Simulation summary

Within r²SCAN, Mg6ScY (P4/mmm, tetragonal) is found to have a mean Bader charge (Y) of 0.87 e, a mean Bader charge (Sc) of 0.75 e and a mean Bader charge (Mg) of -0.27 e.
Al6PtMg2 (P-3m1, trigonal) was studied in r²SCAN, where its formation energy equals -0.26 eV per atom.
Within HSE, PuPd2O6 (P-31m, trigonal) is found to have a calculated band gap of 2.77 eV.
AuAg2RhBa6 (P21/c, monoclinic) was studied in r²SCAN, where its field gradient Vzz (Rh) equals -0.85 ×10²¹ V/m², its field gradient's asymmetry (Rh) equals 0.92, its field gradient Vzz (Ag) equals 3.11 ×10²¹ V/m² and its field gradient's asymmetry (Ag) equals 0.91.
Within r2SCAN+U, ZrSc2CoO6 (P-1, triclinic) is found to have a density of 4.71 g/cm³ and an energy above competing phases of 34 meV/atom.
IrNiScY (F-43m, cubic) was studied in r²SCAN, where its volume equals 17.9 Å³ per atom.
Within r²SCAN, Nb5SrBa2O15 (P4/mbm, tetragonal) is found to have a volume of 13.7 Å³ per atom.
PbCs4O4 (P21/c, monoclinic) was studied in r2SCAN+rVV10, where its energy above hull equals 0.0 meV/atom, its cohesive energy equals 3.38 eV/atom, its density equals 5.71 g/cm³ and its formation energy with spin-orbit coupling equals -1.408 eV/atom.
Au6PdMg (I4/mmm, tetragonal) was studied in r²SCAN, where its density of states within about 0.2 eV of the Fermi level equals 0.290 states/eV per atom.
Within HSEsol, Pd3NiRu4P4 (P-43m, cubic) (remark: doubtful) is found to have a density of states within about 0.4 eV of the Fermi level of 0.373 states/eV per atom.
Within r²SCAN, AuMgF5 (P-1, triclinic) is found to have a bulk modulus of 38 GPa.
A chromium-on-gallium antisite (Cr_Ga) in Cr2GaRbO8 (C2/m, monoclinic) (in equilibrium with the host's decomposition products) was studied in r2SCAN with HSE06 band edges (remark: further charges may be stable), where its formation energy with Fermi level at valence band top (charge +3) equals -1.22 eV, its formation energy with Fermi level at valence band top (charge +2) equals -1.72 eV, its formation energy with Fermi level at valence band top (charge +1) equals -1.41 eV, its formation energy with Fermi level at valence band top (charge 0) equals -0.06 eV and its formation energy with Fermi level at valence band top (charge -1) equals 3.90 eV.
Within r2SCAN+rVV10, BiSr3N (P63/mmc, hexagonal) (T = 300 K) is found to have a cubic forces at classical thermal displacements percent of harmonic of 15, a four phonon percent of heat carrying phonons scattering of 13 and a tunnelling percent of conductivity of 5.
B-Ta2O5 (T = 300 K) was studied in r²SCAN, where its lattice thermal conductivity equals 9.1 W/(m K), its isotopically pure lattice thermal conductivity equals 9.1 W/(m K), its lattice thermal conductivity in 100 nm grains equals 5.8 W/(m K), its lattice thermal diffusivity equals 3.5 mm²/s, its isochoric heat capacity equals 2.58 MJ/(m³ K) and its heat capacity weighted anharmonic linewidth percent of frequency equals 1.7. In the lab, Ta2O5 (phase not stated) shows a thermal conductivity of 0.2 W/(m K) (thin film coating, photothermal displacement).
Within HSE, WTl2RbCl8 (P2/m, monoclinic) is found to have a calculated least direct gap of 1.32 eV.
Within r²SCAN, infinite-layer CuCaO2 (T = 300 K) is found to have a lattice thermal conductivity of 10 W/(m K), an isotopically pure lattice thermal conductivity of 11 W/(m K), a lattice thermal conductivity in 100 nm grains of 8.3 W/(m K), a lattice thermal diffusivity of 3.5 mm²/s, an isochoric heat capacity of 2.97 MJ/(m³ K) and a heat capacity weighted anharmonic linewidth percent of frequency of 2.9.
amorphous Al62Si28Zr10 oxide was studied in r2SCAN+rVV10 (remark: a learned potential made the glass), where its harmonic heat capacity (500 K) equals 0.908 J/(g K) and its harmonic heat capacity (600 K) equals 0.959 J/(g K).
WPdO4 (P-1, triclinic) was studied in r2SCAN+U, where its shear modulus equals 47 GPa and its Young's modulus equals 123 GPa.
Within r2SCAN+rVV10, GaZr2Te (Cmcm, orthorhombic) is found to have a calculated layer band gap of 0.00 eV.
Li(110) on Mo2C(111) (ζ-Fe2N structure) was studied in r2SCAN+rVV10, where its work of separation equals 2.49 J/m², its work of adhesion (at most twice the metal's surface energy) equals 1.10 J/m², its contact angle equals 0 degrees and its spacing equals 1.27 Å.
Within r²SCAN, Zn3CdO4 (P-4m2, tetragonal) (-2.25% biaxial strain parallel to (001), zero out-of-plane strain) is found to have a reflectance at 589 nm of 13.31 %, a refractive index at 589 nm of 2.010, an extinction coefficient at 589 nm of 0.463, a refractive index at 193 nm of 1.930 and an extinction coefficient at 193 nm of 0.481.
Within r²SCAN, PbBaF6 (R-3m, rhombohedral) is found to have a volume of 15.9 Å³ per atom. Measurements on PbBaF6 (R-3m) find a volume of 15.08 Å³/atom (diffraction).
Within r²SCAN, InNi2Si (P63/mmc, hexagonal) is found to have a field gradient Vzz (Ni) of -0.45 ×10²¹ V/m², a field gradient's asymmetry (Ni) of 0.00, a quadrupole coupling size (Ni) of 1.77 MHz, a highest NQR line (Ni) of 0.887 MHz, a field gradient Vzz (In) of -0.84 ×10²¹ V/m² and a field gradient's asymmetry (In) of 0.00.
Within r²SCAN, KB3H8 (Cmcm) is found to have a gap slope with pressure of -79.8 meV/GPa, a calculated gap slope with log volume of 0.98 eV, a calculated least direct gap slope with log volume of 1.90 eV and a hydrostatic bulk modulus of 12.3 GPa.